Q: What does r2SCAN+rVV10 give for LiCe<sub>2</sub>N<sub>3</sub> (Immm)?
A: The cell volume per atom is 13 Å3/atom.

Q: What does r²SCAN give for Co<sub>2</sub>Be (I4/mcm)?
A: The ρ<sub>calc</sub> is 7.43 g/cc, the E<sub>coh</sub> is 4.49 eV per atom and the total DOS at the Fermi energy is 0.72 per eV per atom.

Q: What does GGA-PBEsol give for B2 AuZn (Pm-3m) (remark: without LO-TO splitting)?
A: The highest phonon wavenumber at q = 0 (without LO–TO splitting) is 144 1/cm.

Q: What does HSE03 give for InAlN<sub>2</sub> (Pmn2<sub>1</sub>) (under an applied pressure of 6 GPa)?
A: The calculated smallest direct gap is 1.996 eV.
Measurements on Al0.5In0.5N (alloy, wurtzite, P63mc) find an optical gap of 2.56 eV (film, sputtered on sapphire, degenerate n-type 10^20-10^21 cm-3, Burstein-Moss shifted).

Task: estimate the r²SCAN result for Li<sub>3</sub>CuS<sub>2</sub> (Ibam).
Answer: ρ<sub>calc</sub> 2.57 g/cc, E<sub>compound</sub> − E<sub>competing</sub> phases 7 meV atom⁻¹ and E<sub>coh</sub> 3.60 eV per atom

Task: estimate the PBE+D3(BJ) result for a 2D form of HfSTe (P3m1) (number of layers: 1).
Answer: cleavage energy E<sub>cl</sub> 0.4 J m-2

Q: What does spin-polarised G0W0 from HSE06 give for MnB<sub>2</sub>O<sub>4</sub> (I-4) (start: HSE06)?
A: The HSE06+G0W0 offset of the lowest empty d level above the conduction band minimum is 0.57 eV.

Task: estimate the r²SCAN result for cubic perovskite CsHgCl<sub>3</sub>.
Answer: cell volume per atom 30 Å3/atom
Experimentally, it has a volume of 32.20 Å³/atom (diffraction).

Task: estimate the PBEsol with the coupling to phonons result for YGe2 (Cmcm).
Answer: linear specific heat coefficient 4.59 mJ/(mol K²)

Task: estimate the PET-OMAD-S (machine-learned potential) result for GaAlAsBi (R3m) (+1% isotropic strain within the (11-20) plane).
Answer: strain energy 1.617 meV atom⁻¹ and average in-plane normal stress (+ tensile, − compressive) 0.923 GPa

Task: estimate the GGA-PBEsol result for BP(11-20) surface (R-3m) (6.4 Å slab).
Answer: calculated smallest direct gap 0.592 eV
When BP (F-43m) is measured, the smallest direct gap is 4.25 eV (film, photo- and electroreflectance).

Task: estimate the SCAN result for TaTiRu<sub>3</sub>Co<sub>3</sub> (P4mm).
Answer: electronic density of states near the Fermi level (within about 0.2 eV) 1.106 states/eV per atom